hcp Os: theory against experiment

Poisson's ratio
- calculated, PET-OMat-S (machine-learned potential): 0.241
- calculated, LAK: 0.226
- calculated, vdW-DF2: 0.232
- calculated, LDA: 0.236
- calculated, PBE0: 0.224
- calculated, AM05: 0.232
- calculated, GGA-PBEsol: 0.239
- calculated, GGA-PBE: 0.233
- calculated, r²SCAN+D4: 0.232
- calculated, BLYP: 0.239
- calculated, rev-vdW-DF2: 0.233
- calculated, HSEsol: 0.228
- calculated, HSE: 0.227
- calculated, r²SCAN: 0.233
- measured: 0.25 (hexagonal, 293 K)
- measured: 0.227 (single crystal, Hill average of measured single-crystal constants)
- measured: 0.24 (293 K)
- measured: 0.253 (A3 (hcp))

C44
- calculated, vdW-DF-cx: 270 GPa
- calculated, HSEsol: 314 GPa
- calculated, PBE+D3: 271 GPa
- calculated, rVV10: 241 GPa
- calculated, GGA-PBEsol: 273.9 GPa
- calculated, BLYP: 215 GPa
- calculated, MACE-MPA-0 (machine-learned potential): 260.5 GPa
- calculated, PBE0: 306 GPa
- calculated, r²SCAN: 274 GPa
- calculated, PET-OMAD-S (machine-learned potential): 212.4 GPa
- calculated, B3LYP: 260 GPa
- calculated, HSE: 302 GPa
- calculated, LDA: 282 GPa
- calculated, GGA-PBE: 256 GPa
- measured: 270 GPa (single crystal)
- measured: 259.2 GPa (single crystal, 300 K)

Heat capacity at 300 K
- calculated, PET-OMAD-S (machine-learned potential): 23.66 J/(K mol Os)
- calculated, r²SCAN: 24.25 J/(K mol Os)
- calculated, GGA-PBE: 24.37 J/(K mol Os)
- calculated, GGA-PBEsol: 24.22 J/(K mol Os)
- measured: 24.7 J/(mol K) (heat capacity, 298.15 K, evaluated compilation)
- measured: 24.8 J/(mol K) (heat capacity, 273 to 373 K, mean over range)
- measured: 24.69 J/(mol K) (heat capacity, 298.15 K)
- measured: 24.68 J/(mol K) (heat capacity, hcp, 273 K)

Longitudinal speed of sound
- calculated, RPBE: 5.76 km/s
- calculated, GGA-PBE: 5.836 km/s
- calculated, revPBE+D3: 5.98 km/s
- calculated, BLYP: 5.5 km/s
- calculated, GGA-PBEsol: 5.987 km/s
- calculated, SCAN: 6.13 km/s
- calculated, OFR2: 5.94 km/s
- calculated, revTPSS: 6.03 km/s
- calculated, rev-vdW-DF2: 5.87 km/s
- calculated, AM05: 6.02 km/s
- calculated, r²SCAN: 5.97 km/s
- calculated, LAK: 5.87 km/s
- calculated, vdW-DF3-opt2: 5.88 km/s
- calculated, LDA: 6.03 km/s
- measured: 5750 m/s, or 5.75 km/s (polycrystal, 293 K)

Lattice constant a
- calculated, r²SCAN0: 2.718 Å
- calculated, HSE: 2.728 Å
- calculated, HSEsol: 2.714 Å
- calculated, GGA-PBEsol: 2.729 Å
- calculated, revTPSS: 2.727 Å
- calculated, PBE+D3: 2.737 Å
- calculated, rev-vdW-DF2: 2.745 Å
- calculated, optB86b-vdW: 2.744 Å
- calculated, r²SCAN: 2.739 Å
- calculated, LDA: 2.716 Å
- calculated, vdW-DF-cx: 2.735 Å
- calculated, PBE0: 2.727 Å
- calculated, rVV10: 2.781 Å
- calculated, GGA-PBE: 2.754 Å
- measured: 2.734 Å (powder X-ray diffraction)
- measured: 2.733 Å (hcp, 298 K)
- measured: 2.74 Å (hcp, 298 K)

Young's modulus
- calculated, rev-vdW-DF2: 660 GPa
- calculated, revPBE: 632 GPa
- calculated, GGA-PBEsol: 694.9 GPa
- calculated, AM05: 713 GPa
- calculated, vdW-DF3-opt2: 664 GPa
- calculated, r²SCAN: 691 GPa
- calculated, HSE: 749 GPa
- calculated, PBE0: 762 GPa
- calculated, GGA-PBE: 645 GPa
- calculated, OFR2: 682 GPa
- calculated, B3LYP: 642 GPa
- calculated, BEEF-vdW: 631 GPa
- calculated, LDA: 716 GPa
- calculated, vdW-DF2: 517 GPa
- measured: 620 GPa (hexagonal, 298 K)